First-principles data

* LiMoS2 (P-1): r²SCAN volume 15.4 Å³/atom [observed: volume = 15.02 Å³/atom (diffraction)]
* F<sub>7</sub>Tl<sub>3</sub>Zr (Fmm2, orthorhombic): PBE0 magnetic moment 0.00 μB/atom
* Ba<sub>2</sub>CaO<sub>7</sub>Zr<sub>2</sub> (Cc, monoclinic): r²SCAN density 5.53 g/cm³, energy above competing phases 65 meV/atom, cohesive energy 6.59 eV/atom
* F<sub>4</sub>H<sub>2</sub>Mn (Fdd2, orthorhombic), transition: Néel: r²SCAN+U fit to orders, mean field mean-field Néel temperature by the fit to orders 42 K